DFT results

compound & space group & case & method & remark & result & measured \\
\hline
SnNaN & P6$_3$mc, no. 186 & - & r2SCAN+rVV10 & - & energy above the convex hull 0.0 meV atom⁻¹; cohesive energy (E$_{coh}$) 3.36 eV atom⁻¹; mass per unit volume 5.01 g/cm3; formation energy with SOC -0.224 eV atom⁻¹ & - \\
MgScZrS4 & Imma & - & r2SCAN meta-GGA & - & magnitude of the Sc quadrupole coupling constant 2.79 MHz; highest zero-field quadrupole resonance frequency of the Sc nuclei 0.590 MHz; main component V$_{zz}$ of the EFG tensor at Zr -2.14 ×10²¹ V/m²; EFG asymmetry parameter η at the Zr site 0.47; magnitude of the Zr quadrupole coupling constant 9.12 MHz; highest zero-field quadrupole resonance frequency of the Zr nuclei 2.63 MHz & - \\
layered perovskite Ti$_2$Ca$_3$O$_7$ & - & 300 K & r2SCAN meta-GGA & - & percentage ratio of third-order to harmonic forces under classical thermal sampling 14; four-phonon share of heat-carrying phonon scattering in per cent 8; percentage of lattice thermal conductivity from wave-like tunnelling 32 & - \\
Mg6Pd2Ag & P-3m1 & - & r2SCAN meta-GGA & - & average net Bader charge per Mg atom 1.44 e; average net Bader charge per Pd atom -3.48 e; average net Bader charge per Ag atom -1.67 e & - \\
AuCuLa$_{10}$ & I4/mmm, no. 139 & - & DFT (PBEsol) & - & bulk modulus B$_0$ 32 GPa & - \\
Sr2CdAs2 & Cmc21 & - & optB86b-vdW & - & net spin moment 0.0 Bohr magnetons per atom & - \\
InSb$_2$O$_4$Cl & P4/mmm, no. 123 & - & r2SCAN meta-GGA & - & average net Bader charge per In atom 2.03 e; average net Bader charge per Sb atom 1.95 e; average net Bader charge per O atom -1.30 e; average net Bader charge per Cl atom -0.74 e & - \\
Fe$_2$AsS$_3$ & Pm, no. 6 & - & r2SCAN meta-GGA & - & logarithmic volume derivative of the magnetic moment 1.81; B 139 GPa & - \\
Rb2LiLuSb2 & Ibam & - & r2SCAN+rVV10 shifted to the HSE06 gap & - & long-wavelength limit of the optical refractive index n$_∞$ 2.52; clamped-ion dielectric permittivity ε(∞) 6.37; refractive index at a wavelength of 589 nm 2.99; birefringence in the long-wavelength limit 0.160; birefringence (λ = 589 nm) 0.419; optical absorption edge at 1 μm⁻¹ (direct transitions only) 2.33 eV & - \\
SnPbSr$_2$O$_6$ & P2$_1$/c, no. 14 & - & r2SCAN meta-GGA & - & main component V$_{zz}$ of the EFG tensor at Sn 1.02 ×10²¹ V/m²; EFG asymmetry parameter η at the Sn site 0.75 & - \\
V$_2$Be$_2$MgO$_8$ & P$\bar{3}$, no. 147 & temperature: 300 & Boltzmann equation in the hybrid HSE06 & - & direction-averaged lattice thermal conductivity κ$_{lat}$ at 300 K from the HSE06 phonon BTE 12.00 W m-1 K-1; smallest eigenvalue of the HSE06 κ$_l$ tensor at 300 K 9.00 W m-1 K-1; ratio of κ$_L$ along the most conductive direction to that along the least conductive at 300 K (Boltzmann transport, HSE06) 1.50; HSE06 mean relative line width of the phonon modes at 300 K from the Peierls-Boltzmann equation 1.32 %; proportion of lattice thermal conductivity due to interband phonon tunnelling at 300 K (Boltzmann transport, HSE06) 2.96 % & - \\
C$_{18}$Br$_6$ & Fdd2, no. 43 & under 4.5 GPa pressure & r2SCAN+D3(BJ)-ATM & - & mean atomic volume 16 Å3/atom & C18Br6 (Fdd2) at ambient pressure: volume = 19.28 Å³/atom (150 K, diffraction) \\
RhCa$_3$Si$_3$ & Cmcm, no. 63 & - & r2SCAN meta-GGA & - & Ca 3d projected DOS at the Fermi level (states/eV per Ca atom) 0.30; Rh 4d projected DOS at the Fermi level (states/eV per Rh atom) 0.68; Si 3p projected DOS at the Fermi level (states/eV per Si atom) 0.46 & - \\
GaLaF$_6$ & Fm$\bar{3}$m, no. 225 & - & r2SCAN meta-GGA & has imaginary modes & static dielectric constant ε$_0$ 6 & - \\
La$_4$BBr$_5$ & C2/m, no. 12 & - & r2SCAN+rVV10 & - & plasma frequency ω$_p$ 1.93 eV; v$_F$,rms 3.07 ×10⁵ m/s; resistivity–mean free path product (ρλ) 44.1 ×10⁻¹⁶ Ω m²; minimum unscreened plasma frequency 0.88 eV; largest principal value of ω$_p$ 2.99 eV; ρ$_{0λ}$ along the best axis 19.6 ×10⁻¹⁶ Ω m² & - \\
CuPdHf$_4$ & Cmmm, no. 65 & - & DFT (PBEsol) & - & formation energy per atom -0.3 eV atom⁻¹ & - \\
Ca2Pt2Cd & Immm & (011) surface, ending in Cd over Pt and, on the other side, ending in Pt over Ca & r2SCAN meta-GGA & - & surface energy γ̄ (mean of top and bottom surfaces) 1.03 J/m²; isotropic part of the mean tensile surface stress 0.9 N/m & - \\
BiCuCa & Pnma, no. 62 & (010) surface, thickness t = 6.9 Å & DFT (PBEsol) & - & surface formation energy 0.8 J/m² & - \\
SnIn$_2$Mg$_5$ & Immm, no. 71 & - & r2SCAN meta-GGA & - & average net Bader charge per Mg atom 1.30 e; average net Bader charge per In atom -1.97 e; average net Bader charge per Sn atom -2.55 e & - \\
TiZrPb$_2$O$_6$ & I4mm, no. 107 & point defect Sb$_{\mathrm{Ti}}$ & r2SCAN, against HSE06's band edges & - & position of the defect's donor level below E$_{CBM}$ 0.34 eV; acceptor level position above E$_v$ 3.06 eV; trap depth of the deepest defect level, relative to the nearest band edge 0.34 eV & - \\
C$_{20}$H$_{32}$Ag$_2$N$_6$O$_6$P$_2$ & P$\bar{1}$, no. 2 & - & r2SCAN+rVV10 & - & single-crystal elastic constant C45 1.5 GPa; single-crystal elastic constant C46 1.0 GPa; single-crystal elastic constant C56 2.9 GPa & - \\
LaTi2O5 & Pmmn & - & r2SCAN+U & - & energy of the lowest competing magnetic order relative to the lowest altermagnetic order -35 meV per magnetic atom & - \\
GaPtPd$_3$ & Pnma, no. 62 & - & r2SCAN meta-GGA & - & average net Bader charge per Pd atom -0.13 e; average net Bader charge per Pt atom -0.41 e; average net Bader charge per Ga atom 0.79 e & - \\
GeVO4 & I41md & - & r2SCAN+U & without LO-TO splitting & highest phonon wavenumber at q = 0 (without LO–TO splitting) 835 cm⁻¹ & - \\